DFT results

According to DFT (r2SCAN), L10 AgAu (space group P4/mmm) has a mean atoms-in-molecules (AIM) charge on Ag of 0.22 e and a mean atoms-in-molecules (AIM) charge on Au of -0.22 e.
At the r2SCAN+rVV10 level, RbTlTe (space group #62) shows a formation energy relative to the convex hull of 0.0 meV atom⁻¹, an E_coh per atom of 2.69 eV per atom, a theoretical density of 5.90 g/cm3 and an energy of formation including the spin-orbit interaction of -0.771 eV per atom.
At the DFT (r2SCAN) level, Na2Cd(SO4)2 (space group #15) shows a low-frequency dielectric constant of 9.
At the DFT (PBEsol) level, ordered Mg0.8Zn0.2O (space group #71) shows a lowest optical-branch frequency at the BZ center (negative for an imaginary mode) of 136.3 cm-1, a direction-averaged optical dielectric constant of 3.531, a lattice thermal conductivity at 300 K, averaged over x, y and z of 18.32 W/m·K, an average κL at 300 K (isotopically pure) of 19.00 W/m·K and an orientationally averaged refractive index in the long-wavelength limit of 1.879.
At the DFT (r2SCAN) level, the (101) surface of PrCo2P2 (space group #139) (top layer P, then Co) shows a Δz of surface P (positive away from the slab center) of 0.00 Å.
According to r2SCAN+rVV10, ordered Cs0.5K0.5CaBi (space group #99) has a first-neighbor distance r(Ca–Bi) of 3.21 Å, a first-neighbor distance r(Cs–Bi) of 3.77 Å and a first-neighbor distance r(K–Bi) of 3.79 Å.
According to r2SCAN+rVV10, Lu(OH)2Cl (space group #62) has a band-gap shift per unit pressure of -5.7 meV/GPa, a calculated ∂Eg/∂(ln V) of 0.35 eV, a calculated slope of the minimum direct gap vs. ln(V/V0) of 0.35 eV and a B of 62.1 GPa.
At the DFT (r2SCAN) level, B-type AlP3O9 (space group #14) shows a bulk/shear modulus ratio of 1.30, a longitudinal sound velocity of 7.28 km/s, a S-wave velocity VS of 4.49 km/s, an average speed of sound of 4.95 km/s, a Debye temperature TD of 610 K and a minimum phonon thermal conductivity of 1.5 W/m·K.
At the r2SCAN+rVV10 level, monolayer Bi2Te3 on 1T-TaS2 shows a rigid work of separation of 0.276 J m-2, a vertical separation dz at the interface of 3.32 Å and a contact work function of 5.21 eV.
At the DFT (r2SCAN) level, PtCrNbO6 (space group #149) shows a shear modulus μ of 118 GPa and a Young's modulus (Y) of 307 GPa.
At the DFT (r2SCAN) level, Pt2Au3 (space group R-3m) shows a Pt 5d orbital occupancy per atom of 9.0, a platinum 5d band centre (filled states only, Fermi level at zero) of -2.88 eV, an Au 5d orbital occupancy per atom of 9.7 and a gold 5d band centre (filled states only, Fermi level at zero) of -4.28 eV.
According to r2SCAN with HSE06 band edges, Al_{Ge} in tetragonal GeO2 (remark: further charges may be stable) has a ZPL energy for electron capture by the 0 charge state of 3.05 eV, a Franck-Condon shift dFC for capture of an electron by a center of charge 0 of 1.03 eV, an average phonon energy ⟨ħω⟩ for electron trapping at a defect of charge 0 of 67 meV, a lower bound to the Huang-Rhys S factor for electron capture at a centre in charge state 0 of 15.3, a classical electron capture barrier for charge state 0 of 0.99 eV and an emission peak energy for radiative electron capture in charge state 0 of 2.02 eV.
According to DFT (r2SCAN), Pt3Cu4Au (space group I4/mmm) has an electric field gradient Vzz at Cu of -0.66 ×10²¹ V/m², a ηQ(Cu) of 0.77, a Cu NQCC (absolute value) of 3.51 MHz and a highest-frequency Cu NQR line of 1.92 MHz.
At the v2-sregTM level, BiSbAlS4I (space group #8) shows an electron effective mass m* of 0.44 m0.
According to MACE-MPA-0 (machine-learned potential), ordered In0.5Ga0.5P (space group #156) (-3% biaxial strain parallel to (0001)) has an elastic strain energy of 20.08 meV atom⁻¹ and an average of the two in-plane principal stresses (tension taken as positive) of -4.666 GPa.
According to DFT (r2SCAN), TaVP (space group #62) has a shear modulus μ of 126 GPa and a Young's modulus (Y) of 321 GPa.
At the r2SCAN+rVV10 level, LaMnInSe3 (space group #63) shows a density of states effective mass for electrons of 6.5 m0, an effective density of states in the conduction band at 300 K of 4.1e+20 cm^-3, an E(next same-spin CB) − E(lowest CB) of 0.00 eV, a mh* of 0.89 m0, a DOS effective mass m*_DOS (holes) of 1.7 m0 and an effective valence band density of states (300 K) of 5.6e+19 cm^-3.
At the hybrid DFT (HSE06) level, Al_{Si} in moganite (SiO2) (space group #15) (frac. coords [0.17, 0.25, 0.15], Wyckoff symbol 8f) (remark: further charges may be stable) shows a (0/-1) thermodynamic transition level above the valence band edge of 1.33 eV and a (0/-1) thermodynamic transition level below the conduction band edge of 6.44 eV.
According to DFT (r2SCAN), ordered Ba0.25Sr0.25Ca0.5In (space group #166) has a Ba 5p orbital occupancy per atom of 5.9, a barium 5p band centre (filled states only, Fermi level at zero) of -13.70 eV, an In 5s orbital occupancy per atom of 1.6, an indium 5s band centre (filled states only, Fermi level at zero) of -5.18 eV, an In 5p orbital occupancy per atom of 2.7 and an indium 5p band centre (filled states only, Fermi level at zero) of -1.34 eV.
According to DFT (r2SCAN), CaZn3Ge2 (space group #12) has an unscreened Drude plasma frequency ħω_p of 3.05 eV, a minimum Drude plasma frequency over polarization directions of 1.79 eV, a position of the lowest plasmon resonance of 14.04 eV, a total solar absorptance of an opaque surface of 44 %, a visible light transmission (VLT) through a 10 nm film of 15 % and a bandwidth of hyperbolic dispersion of 0.15 eV.
According to DFT (r2SCAN), CaMgAg2Ga2 (space group #164) has a Ca 3d contribution to N(EF) in states per eV per Ca atom of 0.44, an Ag 4d contribution to N(EF) in states per eV per Ag atom of 0.058, a Ga 4s contribution to N(EF) in states per eV per Ga atom of 0.034 and a Ga 4p contribution to N(EF) in states per eV per Ga atom of 0.64.
At the DFT (r2SCAN) level, BaAu6Si2 (space group #123) shows a mean atoms-in-molecules (AIM) charge on Ba of 1.45 e, a mean atoms-in-molecules (AIM) charge on Au of -0.61 e and a mean atoms-in-molecules (AIM) charge on Si of 1.09 e.
According to DFT (r2SCAN), Nb5Ge2As (space group #140) has a Nb 4d contribution to N(EF) in states per eV per Nb atom of 0.73, a Ge 4s contribution to N(EF) in states per eV per Ge atom of 0.006, a Ge 4p contribution to N(EF) in states per eV per Ge atom of 0.11, an As 4s contribution to N(EF) in states per eV per As atom of 0.012 and an As 4p contribution to N(EF) in states per eV per As atom of 0.073.
At the DFT (r2SCAN) level, BaIr2 (space group P4332) shows a net magnetization of 0.0 μB/atom.
According to DFT (r2SCAN), LaCoP (space group #109) has an atomic volume of 20 Å^3/atom.
Measurements on Ba2CaB6O12 (R-3) find an optical gap of 6.97 eV (single crystal, UV transmission cutoff). At the hybrid DFT (HSE06) level, Ba2CaB6O12 (space group #148) shows a calculated bandgap energy of 7.0 eV.
According to DFT (r2SCAN), H_{i} in Ni13Pd2 (space group #2) has a binding energy of an extra hydrogen atom to the host lattice of -0.06 eV, a change in cell volume induced by one extra hydrogen atom of 2.0 Å3, a change in total magnetic moment of the cell on adding one H atom of -0.56 μ_B and a decrease in total magnetic moment on adding one H atom of 0.56 μ_B.
At the r2SCAN+rVV10 level, a film of P4_2/mnm Ti2N(111) on Fddd TiSi2(111) shows an interface separation energy of 3.33 J m-2, a shortest interfacial contact distance of 1.87 Å and a V_CPD of -0.274 eV.
At the DFT (PBEsol) level, CsNdS2 (space group #194) (external pressure of 2 GPa) shows a volumetric strain of -4.328 %.
According to DFT (r2SCAN), La2AgGa (space group Fm-3m) has a magnetic moment on the lanthanum atom of 0.07 μ_B.
According to DFT (PBEsol), Co2PtNi (space group #139) has an atomic volume of 12 Å^3/atom.
According to LAK, BaMgAg2Al (space group #119) (remark: doubtful: it includes the strain energy of another functional's geometry) has a formation enthalpy of -0.1 eV per atom.